When tetragonal ZrSiTe (space group P4/nmm) is calculated with r2SCAN, the plasma energy (a) is 4.2 eV and the plasma energy (c) is 1.1 eV.
When orthorhombic Ga2S3 (space group Imm2) is calculated with r2SCAN, the isochoric specific heat at 298 K is 0.469 J/(g K).
When triclinic EuGeS3 (space group P-1) is calculated with r2SCAN+rVV10, the elastic constant (C11) is 66.4 GPa, the elastic constant (C12) is 18.8 GPa, the elastic constant (C13) is 22.4 GPa, the elastic constant (C22) is 62.3 GPa, the elastic constant (C23) is 20.9 GPa and the elastic constant (C33) is 74.4 GPa.
We ran r2SCAN on orthorhombic Ca2PtO4 (space group Cmmm) and found that its mean phonon frequency (Ca) is 233 cm-1, its mean phonon frequency (Pt) is 184 cm-1 and its mean phonon frequency (O) is 442 cm-1.
We ran r2SCAN+rVV10 shifted to the HSE06 gap on orthorhombic Re2O5(SO4)2 (space group Pbcm) and found that its onset of direct absorption at 1 per μm is 3.76 eV, its theoretical onset above band gap is 0.06 eV, its onset of direct absorption at 10 per μm is 4.31 eV, its direct absorption at 589 nm is 0.00 per μm and its efficiency of an ideal solar cell 0.5 μm thick by direct absorption is 0.4 %.
We ran r2SCAN on orthorhombic Ba2YCu4O8(110) surface (space group Cmmm) (CuO-terminated, with O beneath) and found that its moment within spheres of topmost atoms (Cu) is 0.49 μB.
When tetragonal Y5Rh2Sn (space group I4/mcm) is calculated with r2SCAN, the unscreened plasma energy of free electrons is 2.27 eV, the lowest plasmon is 12.79 eV, the plasmonic quality −ε1/ε2 at 633 nm is 0.07, the sunlight absorbed by an opaque piece is 45 %, the daylight through a 10 nm film is 28 % and the width of hyperbolic range is 0.00 eV.
We ran PBEsol on the (110) surface of CsYHgSe3 (space group Cmcm) (12.2 Å film) and found that its surface ionization energy is 5.25 eV.
When monoclinic Y3Te2Se2 (space group C2/m) is calculated with r2SCAN+rVV10, the band centre from the Fermi level (filled shells, Se 4p) is -4.53 eV.
We ran r2SCAN on andalusite (Al2SiO5) and found that its volume is 10.7 Å³/atom. As measured, Al2SiO5 (Pnnm) has a volume of 10.70 Å³/atom (298 K, diffraction).
We ran r2SCAN on orthorhombic Mo3MnB4 (space group Pmm2) and found that its mean Bader charge (Mo) is 0.75 e, its mean Bader charge (Mn) is 0.75 e and its mean Bader charge (B) is -0.75 e.
When Ru2AgGa4 (space group I4/mmm) is calculated with rev-vdW-DF2 (remark: doubtful: it includes the strain energy of another functional's geometry), the formation energy is -0.07 eV/atom.
We ran r2SCAN+rVV10 on tetragonal MgIn2Te4 (space group I-42m) and found that its gap slope with pressure is 27.9 meV/GPa, its theoretical gap slope with log volume is -0.80 eV, its theoretical least direct gap slope with log volume is -0.80 eV and its hydrostatic bulk modulus is 28.7 GPa.
When SrOs2O6 (space group R32) is calculated with HSE06, the theoretical band gap is 1.74 eV.
We ran r2SCAN+rVV10 on orthorhombic LaIBr2 (space group Cmcm) and found that its electrons per atom (filled shells, La 5d) is 1.7, its electrons per atom (filled shells, La 4f) is 0.2, its band centre from the valence band top (filled shells, La 4f) is -1.63 eV, its electrons per atom (filled shells, I 5p) is 5.3, its band centre from the valence band top (filled shells, I 5p) is -1.25 eV and its electrons per atom (filled shells, Br 4p) is 5.3.
When orthorhombic Ca2LaIr (space group Pnma) is calculated with r2SCAN, the mean Bader charge (Ca) is 1.18 e, the mean Bader charge (La) is 0.42 e and the mean Bader charge (Ir) is -2.78 e.